Calculated properties

With DFT-HSE06, we obtain for IrVTa5Sb (space group Pmm2) an E_form of -0.3 eV per atom.
Calculations on Ir5LaP2 (space group Immm) with DFT-r2SCAN yield a plasma frequency of 3.60 eV, a Fermi velocity vF (rms) of 4.40 ×10⁵ m/s, a product of electrical resistivity ρ and carrier mean free path λ of 17.9 ×10⁻¹⁶ Ω m², a lowest free-carrier plasma energy of 2.65 eV, a highest plasma frequency ωp in any direction of 4.49 eV and a figure of merit ρλ along the optimal transport axis of 12.3 ×10⁻¹⁶ Ω m².
With DFT-r2SCAN, we obtain for Pd4La3Ge4 (space group Immm) an imaginary part of the interband dielectric function at 3 eV of 9.5 and an imaginary part of the interband dielectric function at 5 eV of 8.0.
With DFT-PBEsol, we obtain for MoZr3Si2 (space group Cmmm) a lowest Γ-point phonon frequency excluding acoustic modes (imaginary reported as negative) of 128.5 1/cm.
Calculations on bismuth oxysulfide (space group P-3m1) with DFT-r2SCAN yield a mh* (ab plane) of 0.92 mₑ and a c-axis hole effective mass of 1.7 mₑ.
With DFT-r2SCAN, we obtain for Y3HfN4 (space group Cmmm) an average phonon frequency of the Y atoms of 199 1/cm, an average phonon frequency of the Hf atoms of 130 1/cm and an average phonon frequency of the N atoms of 439 1/cm.
With DFT-r2SCAN, we obtain for Ga3Zn4Y (space group P4/mmm) a n(Y 4d) per atom summed over filled states of 2.2, an EF-referenced center of mass of the occupied Y 4d partial DOS of -2.46 eV, a n(Zn 3d) per atom summed over filled states of 9.9, an EF-referenced center of mass of the occupied Zn 3d partial DOS of -7.73 eV, a n(Ga 4s) per atom summed over filled states of 1.4 and an EF-referenced center of mass of the occupied Ga 4s partial DOS of -7.12 eV.
With r²SCAN+rVV10 shifted to the HSE06 gap, we obtain for TiS2I2 (space group C2/m) a zero-frequency electronic refractive index of 2.65, an ε∞ of 7.04, a refractive index at a wavelength of 589 nm of 2.76, a static electronic birefringence of 0.226, a double refraction for 589 nm light of 0.366 and an absorption threshold for vertical transitions at α = 1 μm⁻¹ of 1.72 eV.
With r²SCAN+rVV10 with HSE06 band edges, we obtain for Aea2 Si2CN4(100) on P43212 ZnP2(001) a band offset VBM(Si2CN4) − VBM(ZnP2) of -1.41 eV and a band offset CBM(Si2CN4) − CBM(ZnP2) of 2.24 eV.
With DFT-r2SCAN, we obtain for Ga3Sr8N8 (space group C2/m) a n(Ga 4s) per atom summed over filled states of 0.9, an EF-referenced center of mass of the occupied Ga 4s partial DOS of -7.98 eV, a n(Ga 4p) per atom summed over filled states of 1.3, an EF-referenced center of mass of the occupied Ga 4p partial DOS of -3.61 eV, a n(N 2p) per atom summed over filled states of 4.5 and an EF-referenced center of mass of the occupied N 2p partial DOS of -2.80 eV.
Calculations on uranium antimonide (space group Pm-3m) with PET-OMat-S (machine-learned potential) yield a GH of 22.29 GPa, a VRH Young's modulus of 60.83 GPa, an energy difference ΔE vs. the rock salt (B1) structure of -21.81 meV per atom, a polycrystalline Poisson's ratio ν (Hill average) of 0.364, an aggregate compressional wave velocity VP of 3.008 km s⁻¹ and a transverse sound velocity vt of the polycrystalline aggregate of 1.389 km s⁻¹.
With r²SCAN with HSE06 band edges, we obtain for the C_N defect in Al3GaN4 (space group Pmn2_1) (under growth conditions most conducive to the defect, on the 2a site at (0, 0.17, 0.39)) a defect formation energy at the valence band maximum (q = 0) of 3.49 eV and a defect formation energy at the valence band maximum (q = -1) of 5.17 eV.
Calculations on the H_i defect in InCd2AgS4 (space group I-42m) (under the most favorable growth conditions for the defect) with r²SCAN+rVV10 with HSE06 band edges (remark: further charges may be stable) yield a defect formation energy at the valence band maximum (q = +1) of 0.19 eV and a defect formation energy at the valence band maximum (q = -1) of 3.60 eV.
Calculations on SnMgP (space group C2/m) with r²SCAN+rVV10 yield a DOS(EF) of 0.002 per eV per atom.
Calculations on FeAs2O6 (space group C2/m) (at 600 K) with r²SCAN+U yield a phonon thermal conductivity (κph) of 8.0 W/mK, a lattice contribution to thermal conductivity in the isotopically pure limit of 8.0 W/mK, a polycrystalline lattice thermal conductivity (100 nm grain size) of 6.3 W/mK, a lattice component of thermal diffusivity of 2.2 mm²/s, a CV per unit volume of 3.66 MJ/(m³ K) and a heat-capacity-weighted anharmonic phonon linewidth as a percentage of frequency of 2.2.
With DFT-r2SCAN, we obtain for fluorite-type nickel disilicide (under biaxial strain of +1.2% in the (111) plane) an average volume per atom of 13 A^3/atom. In experiments on unstrained NiSi2 (Fm-3m), the volume is 13.17 Å³/atom (diffraction).
With r²SCAN+U, we obtain for CrSO4·3H2O (space group Cc) a Pugh ratio (K/G) of 2.39, a P-wave velocity VP of 5.19 km s⁻¹, a speed of sound (transverse waves) of 2.69 km s⁻¹, a Debye-averaged speed of sound of 3.01 km s⁻¹, a ΘD of 426 K and a κ_min of 1.3 W/mK.
With PBEsol+U+SOC, we obtain for FeRbO6Cl (space group P312) (remark: doubtful: the run may have ended in a false, metastable or unconverged electronic or spin state) a largest local magnetic moment (spin contribution) of 2.218 μ_B and a maximum absolute site-resolved orbital moment m_orb of 0.660 μ_B.
With DFT-r2SCAN, we obtain for Rh4La2Ge3As (space group P-4m2) an unscreened Drude plasma energy of 3.75 eV, a lowest of the three principal unscreened plasma energies of 2.52 eV, a lowest plasmon energy of 15.33 eV, a solar absorptance αs (opaque) of 45 %, a light transmittance τv of a 10 nm layer of 33 % and a hyperbolic spectral bandwidth Δ(ħω) of 0.00 eV.
With DFT-PBEsol, we obtain for Ca3MgO4 (space group P-43m) an average volume per atom of 16 A^3/atom.
Calculations on Li2Zn4W4SiO16F6 (space group C2/m) with r²SCANh, of the electrons alone, at long wavelengths yield an index of refraction (n) of 1.904 and a double refraction of 0.256.
With DFT-HSE06, we obtain for holes in TmAgSn (space group P63mc) a thermopower S with 1e+18 carriers/cm³ at 900 K of -28 μV K⁻¹, a thermopower S with 1e+19 carriers/cm³ at 900 K of -28 μV K⁻¹, a thermopower S with 1e+20 carriers/cm³ at 900 K of -27 μV K⁻¹ and a thermopower S with 1e+21 carriers/cm³ at 900 K of 10 μV K⁻¹.
With r²SCAN+SOC, we obtain for mobile holes (h⁺) in PbAgHo (space group P6_3mc) (remark: The undoped crystal's own electrons and holes change the coefficient by 10 μV/K or more up to 10²⁰ per cm³ at 300 K, up to 10²¹ at 600 K and up to 10²¹ at 900 K, and the second set's often at heavier doping and lower temperature too. Those values, of which some even have their sign reversed, hang on the overlap, and on giving electrons and holes the same relaxation time. r2SCAN can close a real gap) a thermopower S with 1e+18 carriers/cm³ at 900 K of -34 μV K⁻¹, a thermopower S with 1e+19 carriers/cm³ at 900 K of -33 μV K⁻¹, a thermopower S with 1e+20 carriers/cm³ at 900 K of -31 μV K⁻¹ and a thermopower S with 1e+21 carriers/cm³ at 900 K of 19 μV K⁻¹.
Calculations on the H_i defect in chalcopyrite BeSiP2 with the study of a defect (r²SCAN, against HSE06's band edges) yield a ΔEf of the defect at midgap under optimal growth conditions for its formation of 1.87 eV.